DFT results

Experimentally, SrSnO3 (Pnma) at ambient pressure has a band gap of 3.9 eV (powder, 295 K, UV-Vis-NIR reflectance).
Q: What does LC-ωPBE give for SrSnO3 (space group Imma) (at 2.5 GPa)?
A: The calculated band gap Eg is 9.25 eV.

Task: estimate the r2SCAN result for a (100)-oriented FeCo₂B surface (space group Pnma) (top layer Fe, then B).
Answer: WF 4.22 eV

Q: What does r2SCAN+rVV10 with HSE06 band edges give for W on S's site in WS2 (space group P-6m2) (site 2h at 1/3 2/3 0.08)?
A: The (+/0) defect level above the top of the valence band is 0.80 eV and the (+/0) defect level below the bottom of the conduction band is 0.88 eV.

Q: What does r2SCAN+rVV10 give for BaSrMgAsP (space group Cmc2₁)?
A: The mean atomic volume is 29.3 Å³/atom.

Task: estimate the r2SCAN+SOC result for conduction-band electrons in double half-Heusler Ti₂Ni₂InSb (remark: The undoped crystal's own electrons and holes change the coefficient by 10 μV/K or more up to 10¹⁹ per cm³ at 600 K and up to 10²⁰ at 900 K, and the second set's often at heavier doping and lower temperature too. Those values hang on the gap, and on giving electrons and holes the same relaxation time. HSE06 gives these bands a gap of 0.60 eV).
Answer: Seebeck coefficient (1e+18 cm⁻³ doping, 900 K) -136 μV/K, Seebeck coefficient (1e+19 cm⁻³ doping, 900 K) -186 μV/K, Seebeck coefficient (1e+20 cm⁻³ doping, 900 K) -307 μV/K and Seebeck coefficient (1e+21 cm⁻³ doping, 900 K) -158 μV/K

Task: estimate the r2SCAN result for NbFeNi₄ (space group F4̄3m).
Answer: μ_0M_s 0.57 T and degree of spin polarisation at the Fermi energy -64 %

Q: What does r2SCAN give for a (100)-oriented Mg₂Zn₃SeS₄ surface (space group I4̄m2) (top layer Mg₂Zn₃SeS₄, then Mg₂Zn₃SeS₄, from the bulk band edges)?
A: The conduction band minimum below the vacuum level is 3.49 eV.

Q: What does r2SCAN+rVV10 give for glassy Zr₀.₇Si₀.₃O₂ (remark: a learned potential made the glass; this method failed its lab check; its conductivities tend to be low)?
A: The Allen–Feldman (AF) thermal conductivity at room temperature is 0.880 W/mK and the heat diffusivity at room temperature is 0.385 mm²/s.

Q: What does r2SCAN give for NbVMo₁₄ (space group Cmmm)?
A: The absolute value of eQV_zz/h at the vanadium nucleus is 0.833 MHz and the highest nuclear quadrupole resonance frequency of vanadium is 0.177 MHz.

Task: estimate the MACE-MPA-0 (machine-learned potential) result for NiIn₂S₄ (nickel indium sulfide) (space group I4̄).
Answer: incompressibility 25 GPa

Q: What does r2SCAN+SOC give for CoNi₅ (space group Amm2)?
A: The orbital moment of Co for c-axis magnetisation is 0.075 Bohr magnetons.

Q: What does r2SCAN give for La2Ag4InAl3 (space group P-4m2)?
A: The EFG tensor eigenvalue Vzz for La is 5.46 ×10²¹ V/m², the (Vxx − Vyy)/Vzz at the La site is 0.10, the absolute value of eQV_zz/h at the lanthanum nucleus is 27.2 MHz, the highest nuclear quadrupole resonance frequency of lanthanum is 5.82 MHz, the EFG tensor eigenvalue Vzz for In is -6.36 ×10²¹ V/m² and the (Vxx − Vyy)/Vzz at the In site is 0.00.